* CaBe2Ge2 (calcium beryllium germanide) (P4/nmm, no. 129): r²SCAN solar absorption efficiency of a flat surface 48 %, −ε1/ε2 at 633 nm 0.00, reflectivity at 633 nm 39 %, T_vis (daylight, 10 nm thick film) 38 %, reflectivity difference ΔR between polarisations at λ = 633 nm 1 points
* Cu2ScGaO4 (copper scandium gallium oxide) (P-3m1, no. 164): r²SCAN lowest ω_opt(Γ) (< 0 if imaginary) 52.46 1/cm
* B2PSb (P-4m2, no. 115), P = 2 GPa: GGA-PBEsol (remark: without LO-TO splitting) top zone-centre optical mode 714 1/cm
* cadmium silicon arsenide (CdSiAs2) (P-42c, no. 112): a calculation of effective masses (r2SCAN on HSE06's structure, without spin-orbit coupling) absolute VBM offset between spin channels 0.00 eV, mean m* of the heavier charge carrier (r²SCAN) 0.26 m_0
* digallium pentatelluride (Ga2Te5) (I4/m, no. 87): r2SCAN+rVV10 calculated energy gap 1.18 eV [measured: Ga2Te5 (I4/m): smallest direct gap 1.36 eV (film, optical absorption corrected for scattering)]
* rock-salt lanthanum monotelluride (Fm-3m, no. 225): GGA-PBEsol N(E) within ~0.2 eV of EF 0.685 states/eV per atom, ⟨vF⟩ 6.468 10⁵ m/s, direction-averaged ωp 4.967 eV, direction-averaged ρλ 13.69 10⁻¹⁶ Ω m²
* HgZnS2 (mercury zinc sulfide) (Cm, no. 8): GGA-PBEsol harmonic mean of the directional hole effective masses 0.161 m_0
* LaYRu4Si4 (lanthanum yttrium ruthenium silicide) (Cmmm, no. 65): PET-OMAD-S (machine-learned potential) S-wave velocity of the polycrystalline material 3.075 km/s, θD from elastic constants 398.7 K
* Heusler Cu2ZrAl: r²SCAN total magnetic moment per atom 0.00 Bohr magnetons per atom
* aluminum oxychloride (AlOCl) (Pmmn, no. 59): vdW-DF3-opt2 calculated minimum direct band gap 5.89 eV
* zinc-blende aluminum phosphide, +1% [111] uniaxial strain: PET-OMAD-S (machine-learned potential) lattice thermal conductivity (κxx + κyy + κzz)/3 at 300 K 85.01 W/(m·K), lattice thermal conductivity perpendicular to the c axis at 300 K 86.20 W/(m·K), κL,c(300 K) 82.63 W/(m·K), average lattice thermal conductivity of the isotopically pure crystal at 300 K 85.01 W/(m·K) [measured: unstrained AlP (cubic, F-43m): thermal conductivity 92 W/(m K); unstrained AlP (zincblende, F-43m): thermal conductivity 0.9 W/(cm K), or 90 W/(m K)]
* ZnVF4 (zinc vanadium fluoride) (I4_1md, no. 109), start: r²SCAN: spin-polarised G₀W₀@r2SCAN energy of the lowest unoccupied d state above the CBM (G0W0 from r2SCAN) 2.65 eV
* BaAlSi (barium aluminum silicide) (P-6m2, no. 187): GGA-PBEsol phonon-limited basal-plane resistivity at 300 K 56.10 μΩ cm, phonon-limited electrical resistivity ρc at 300 K 209.6 μΩ cm, electron-phonon coupling constant λ 0.785, electronic mean free path ℓ at 300 K 2.964 nm
* ZnOsO4 (zinc osmium oxide) (P2/c, no. 13): MACE-MPA-0 (machine-learned potential) G_Hill 43.24 GPa, VRH Young's modulus 115.5 GPa, Poisson's ratio (Voigt–Reuss–Hill average) 0.336, vL (polycrystal) 4.727 km/s, S-wave velocity of the polycrystalline material 2.350 km/s, θD from elastic constants 349.9 K
* WMoS3Te (P3m1), -1.5% biaxial strain in the (0001) plane: HSE06@PBE calculated energy gap 1.02 eV
* CeRu2P2 (I4/mmm): r²SCAN maximum on-site magnetic moment 0.71 μB, magnetic polarization J 0.09 T, abs(P(EF)) 30 %, energetic preference for ferromagnetism over the lowest-lying alternative ordering 2 meV per magnetic atom
* D022 titanium trialuminide: PET-OMat-S (machine-learned potential) mean atomic volume 15.8 Å^3/atom
* Cd2SnSSe2 (I4mm), on the lattice of Pb2SnSSe2: GGA-PBEsol N(E) within ~0.2 eV of EF 0.183 states/eV per atom
* Y2SeS2 (Fddd, no. 70): r²SCAN mean atomic volume 27.1 Å^3/atom
* LuBi2O4Br (P4/mmm): PET-OMAD-S (machine-learned potential) stiffness matrix element C44 26.47 GPa, Poisson's ratio (Voigt–Reuss–Hill average) 0.257, vL (polycrystal) 3.950 km/s, S-wave velocity of the polycrystalline material 2.259 km/s, θD from elastic constants 291.2 K
* magnesium azide (MgN6) (P6_3/m, no. 176), wavelength: 800, thickness: 10: GGA-PBEsol minimum plasma energy over polarizations 1.38 eV, ratio of the two largest principal plasma energies (smaller/larger) 0.42, width of the transparency window above the lowest plasmon 6.26 eV, reflectivity at 800 nm 54 %, −ε1/ε2 at 800 nm 0.82, CIELAB lightness 70
* lutetium oxybromide (LuOBr) (P4/nmm, no. 129): r²SCAN frequency of the highest optical mode at q = 0 neglecting LO–TO splitting 579 1/cm, wavenumber of the most intense Raman band in the 120–400 cm⁻¹ region 121 1/cm, dS/dΩ of the strongest Raman line within 120–400 cm⁻¹ 182.1 10⁻⁹ per cm and steradian, combined scattering efficiency of all Raman peaks from 120 to 400 cm⁻¹ (longitudinal optical phonons omitted) 236.1 10⁻⁹ per cm and steradian, area of the dominant Raman band in the 120–400 cm⁻¹ window normalised to the whole-spectrum area 70 %
* NbN (I41md): MACE-MPA-0 (machine-learned potential) stiffness matrix element C44 157.7 GPa, Poisson's ratio (Voigt–Reuss–Hill average) 0.302, vL (polycrystal) 8.407 km/s, S-wave velocity of the polycrystalline material 4.477 km/s, θD from elastic constants 669.6 K [measured: NbN (hexagonal epsilon-NbN, P63/mmc): Poisson's ratio 0.272 (ceramic, 300 K, ultrasonic interferometry), longitudinal speed of sound 8.77 km/s (ceramic, 300 K, ultrasonic interferometry), transverse speed of sound 4.91 km/s (ceramic, 300 K, ultrasonic interferometry), Debye temperature 738 K (ceramic, 300 K, from elastic constants, ultrasonic interferometry)]
* Sc4As3P (Pm-3m, no. 221): LDA formation energy referenced to the Fm-3m phases of ScAs and ScP 8.093 meV per atom